Calculated properties

According to DFT (r2SCAN), Mg4Cu3 (space group I4/mmm, tetragonal) has a shear modulus of 38.4 GPa, a Young's modulus of 95.5 GPa, a Poisson ratio of 0.24, a density of 4.12 g/cm³, a hydrostatic bulk modulus of 61.0 GPa and a universal anisotropy index of 1.8.
According to DFT (r2SCAN), TiNbF6 (space group Fm-3m) (remark: doubtful) has a mean distance to the nearest neighbour of 1.974 Å.
According to PET-OMAD-S (machine-learned potential), RuIr4 (space group R-3m, rhombohedral) has a volume of 13.9 Å³ per atom.
According to hybrid DFT (HSE06), BaPaTaS6 (space group P-31c, trigonal) has a calculated least direct gap of 2.51 eV, a calculated band gap with spin-orbit coupling of 2.37 eV and a calculated least direct gap with spin-orbit coupling of 2.43 eV.
According to DFT (r2SCAN), BaMg2Rh (space group Cmcm) has a field gradient Vzz (Ba) of 8.77 ×10²¹ V/m², a field gradient's asymmetry (Ba) of 0.74, a quadrupole coupling size (Ba) of 50.0 MHz, a highest NQR line (Ba) of 27.2 MHz, a field gradient Vzz (Mg) of 1.69 ×10²¹ V/m² and a field gradient's asymmetry (Mg) of 0.27.
According to DFT (r2SCAN), neutral V_N in Ba2AuN2 (space group P-1, triclinic) (calculated in a cell of 30 atoms) has a mean outward shift of the defect site's first shell of neighbours of -0.612 Å and a largest shift of a host atom of 0.612 Å.
According to r2SCAN+U, K2NiF6 (space group Fm-3m, cubic) has a gap slope with pressure of -17.5 meV/GPa, a calculated gap slope with log volume of 0.44 eV, a calculated least direct gap slope with log volume of 0.40 eV and a hydrostatic bulk modulus of 25.3 GPa.
According to hybrid DFT (HSE06), ZrSnSe4 (space group P2/m, monoclinic) has a calculated least direct gap of 0.93 eV.
According to r2SCAN+rVV10 with HSE06 band edges, H_i in WOF4 (space group I4, tetragonal) (remark: further charges may be stable) has an emission width at 300 K (hole capture at charge 0) of 0.71 eV.
According to Stillinger-Weber (force field), Cd2Zn2SSe3 (space group P3m1, trigonal) has a volume of 24.5 Å³ per atom.
According to r2SCAN+rVV10, Pm-3m YZn(100) on Fm-3m BaO(100) has a shortest distance across of 1.98 Å and an interface dipole of 3.06 eV.
At the DFT (r2SCAN) level, BaYMn2O5 (space group P4/mmm, tetragonal) shows a magnetic moment of 0.00 μB per atom. As measured, BaYMn2O5 (P4/nmm) has a saturation moment per atom of 0.1056 μB (powder, magnetization).
According to r2SCAN+U, HfVO4 (space group P2/c, monoclinic) (600 K) has a lattice thermal conductivity of 4.3 W/(m K), an isotopically pure lattice thermal conductivity of 4.3 W/(m K), a lattice thermal conductivity in 100 nm grains of 3.4 W/(m K), a lattice thermal diffusivity of 1.2 mm²/s, an isochoric heat capacity of 3.69 MJ/(m³ K) and a heat capacity weighted anharmonic linewidth percent of frequency of 4.2.
According to DFT (PBEsol), Zn6SeTe5 (space group P-4m2, tetragonal) (remark: doubtful) has a static dielectric constant of 11.5.
At the DFT (r2SCAN) level, O 1s core electrons in La4Ti3O12 (space group R-3, rhombohedral) (reference: IrO2, in space group 136) shows a binding energy from the valence band top of 527.47 eV, a binding energy shift of -2.53 eV, an initial state part of the shift of -3.66 eV and a screening part of the shift of 1.12 eV.
At the DFT (r2SCAN) level, Sc6NiGa5 (space group Cmmm, orthorhombic) shows a states at the Fermi level per eV per atom of its element (Sc 3d) of 0.64, a states at the Fermi level per eV per atom of its element (Ni 3d) of 0.68, a states at the Fermi level per eV per atom of its element (Ga 4s) of 0.027 and a states at the Fermi level per eV per atom of its element (Ga 4p) of 0.16.
At the DFT (r2SCAN) level, Sc5HfCu6 (space group Cmmm) shows a states at the Fermi level per eV per atom of its element (Sc 3d) of 0.69, a states at the Fermi level per eV per atom of its element (Hf 5d) of 0.91 and a states at the Fermi level per eV per atom of its element (Cu 3d) of 0.098.
According to hybrid DFT (HSE06), HfTaNb2C4 (space group Cmmm, orthorhombic) has a volume of 11.3 Å³ per atom.
According to DFT (r2SCAN), TiSiC2 (space group R3m, rhombohedral) (+2% isotropic strain within the (0001) plane) (remark: without LO-TO splitting) has a highest zone-center phonon of 812 cm⁻¹.
According to DFT (PBEsol), W2NiPt (space group Pmm2, orthorhombic) (pressurized to 2 GPa) has a density of states within about 0.2 eV of the Fermi level of 0.685 states/eV per atom and a mean Fermi velocity of 3.708 10⁵ m/s.
According to DFT (r2SCAN), the random-alloy phase of AgGa0.1Al0.9O2 (space group R-3m, rhombohedral) has a mixing energy of 1.8 meV/atom, an interaction parameter of 0.081 eV per shared site, a density of 6.40 g/cm³ and a volume above Vegard's law of 0.0 %.
According to DFT (r2SCAN), the 119Sn Mössbauer spectrum of CaPtSn (space group Pnma) has an isomer shift against CaSnO3 or SnO2 (Sn) of 1.73 mm/s, a quadrupole splitting (Sn) of -0.89 mm/s, a field gradient Vzz (Sn) of 10.5 ×10²¹ V/m² and a field gradient's asymmetry (Sn) of 0.36.
According to DFT (r2SCAN), Ba2Ni4Ga3Sn (space group P-4m2, tetragonal) has a mean Bader basin volume (Ba) of 24.5 Å³, a mean Bader basin volume (Ni) of 17.6 Å³, a mean Bader basin volume (Ga) of 18.8 Å³ and a mean Bader basin volume (Sn) of 22.9 Å³.
At the DFT (PBEsol) level, Lu2RuNi3 (space group R-3m, rhombohedral) (-1.2% isotropic strain within the (10-10) plane) shows a density of states within about 0.2 eV of the Fermi level of 0.922 states/eV per atom, an energy relative to the unstrained cell of 3.222 meV/atom and a mean in-plane stress, positive in tension of -3.056 GPa.